{"formula": "LiCrO2 (R-3m, hexagonal axes, 12 atoms per cell)", "source": "measured", "cell volume": "104.9 Å³, or 8.74 Å³ per atom"}
{"formula": "Rb3TaO8 (I-42m, Z = 2, powder, X-ray diffraction)", "source": "measured", "cell volume": "400.1 Å³, or 16.67 Å³ per atom"}
{"formula": "Mg(OH)2 (P-3m1, 5 atoms per cell)", "source": "measured", "cell volume": "40.76 Å³, or 8.15 Å³ per atom"}
{"formula": "HoP (NaCl type, Fm-3m, 8 atoms per cell, powder)", "source": "measured", "cell volume": "178.2 Å³, or 22.27 Å³ per atom"}
{"formula": "Mn3Ag2P4O14 (P-1, 46 atoms per cell, diffraction)", "source": "measured", "cell volume": "557.5 Å³, or 12.12 Å³ per atom"}
{"formula": "Ti5Ge3 (D8_8, P63/mcm, Z = 2)", "source": "measured", "cell volume": "257 Å³, or 16.06 Å³ per atom"}
{"formula": "KFeF3 (perovskite, Pm-3m, Z = 1, 298 K, cubic)", "source": "measured", "cell volume": "70.04 Å³, or 14.01 Å³ per atom"}
{"formula": "PtSn (NiAs type (B8), P63/mmc, Z = 2)", "source": "measured", "cell volume": "79.58 Å³, or 19.90 Å³ per atom"}
{"formula": "CrHO2 (Pmn21, 8 atoms per cell, diffraction)", "source": "measured", "cell volume": "62.55 Å³, or 7.82 Å³ per atom"}
{"formula": "CuW3Cl7 (Pn-3, 88 atoms per cell, 293 K, diffraction)", "source": "measured", "cell volume": "2100 Å³, or 23.86 Å³ per atom"}
{"formula": "CoS2 (pyrite, Pa-3, Z = 4)", "source": "measured", "cell volume": "169.5 Å³, or 14.12 Å³ per atom"}
{"formula": "Cs2LiCrF6 (2L elpasolite, Cs2LiGaF6 type, P-3m1, 10 atoms per cell)", "source": "measured", "cell volume": "172.6 Å³, or 17.26 Å³ per atom"}
{"formula": "Rb2Li5B7O14 (Ama2, 112 atoms per cell, 296 K, diffraction)", "source": "measured", "cell volume": "1209 Å³, or 10.79 Å³ per atom"}
{"formula": "Ca3PN (Pm-3m, 5 atoms per cell, diffraction)", "source": "measured", "cell volume": "105.8 Å³, or 21.16 Å³ per atom"}
{"formula": "KMnF3 (Pm-3m, 5 atoms per cell, 190 K, diffraction)", "source": "measured", "cell volume": "73.3 Å³, or 14.66 Å³ per atom"}
{"formula": "AgH5C5N2O2 (P21/c, 60 atoms per cell, 294 K, diffraction)", "source": "measured", "cell volume": "600.4 Å³, or 10.01 Å³ per atom"}
{"formula": "TbCd2 (P6/mmm, 3 atoms per cell, diffraction)", "source": "measured", "cell volume": "71.88 Å³, or 23.96 Å³ per atom"}
{"formula": "CsMoO2F3 (Imma, Z = 4, diffraction)", "source": "measured", "cell volume": "500.9 Å³, or 17.89 Å³ per atom"}
{"formula": "Ce3Bi4Au3 (I-43d, 40 atoms per cell, single crystal, 295 K, single-crystal X-ray diffraction)", "source": "measured", "cell volume": "1068 Å³, or 26.69 Å³ per atom"}
{"formula": "AlN (hexagonal, P63mc, 4 atoms per cell, ceramic, after sintering at 4.95 GPa and 1700 C, X-ray diffraction)", "source": "measured", "cell volume": "41.69 Å³, or 10.42 Å³ per atom"}
{"formula": "PuAl3 (PuAl3 type, hP24, P63/mmc, Z = 6)", "source": "measured", "cell volume": "466.3 Å³, or 19.43 Å³ per atom"}
{"formula": "MgPr (CsCl type, Pm-3m, 2 atoms per cell, 298 K)", "source": "measured", "cell volume": "58.86 Å³, or 29.43 Å³ per atom"}
{"formula": "N2H14SiC4F4 (P21/c, Z = 2, 150 K, diffraction)", "source": "measured", "cell volume": "420.1 Å³, or 8.40 Å³ per atom"}
{"formula": "KMoP2O7 (P21/c, Z = 4, diffraction)", "source": "measured", "cell volume": "609.9 Å³, or 13.86 Å³ per atom"}
{"formula": "La4BaCu5O13 (oxygen-deficient perovskite, tetragonal P4/m, P4/m, 23 atoms per cell, oxygen content 13+z)", "source": "measured", "cell volume": "288.6 Å³, or 12.55 Å³ per atom"}
{"formula": "Sr3SnO (Pm-3m, 5 atoms per cell, 300 K, synchrotron powder XRD)", "source": "measured", "cell volume": "135.5 Å³, or 27.11 Å³ per atom"}
{"formula": "ReO3 (cubic, Pm-3m, Z = 1)", "source": "measured", "cell volume": "52.73 Å³, or 13.18 Å³ per atom"}
{"formula": "LiInMo2O8 (C2/c, 48 atoms per cell, diffraction)", "source": "measured", "cell volume": "543.7 Å³, or 11.33 Å³ per atom"}
{"formula": "Ce3Si2S8Br (C2/c, Z = 4, diffraction)", "source": "measured", "cell volume": "1321 Å³, or 23.59 Å³ per atom"}
{"formula": "Pr(P3Os)4 (Im-3, 34 atoms per cell, X-ray diffraction)", "source": "measured", "cell volume": "525.8 Å³, or 15.46 Å³ per atom"}
{"formula": "CeGeO4 (scheelite, I41/a, 24 atoms per cell)", "source": "measured", "cell volume": "284.2 Å³, or 11.84 Å³ per atom"}
{"formula": "NaGdSe2 (α-NaFeO2 type, R-3m, 12 atoms per cell, hexagonal axes)", "source": "measured", "cell volume": "312.9 Å³, or 26.08 Å³ per atom"}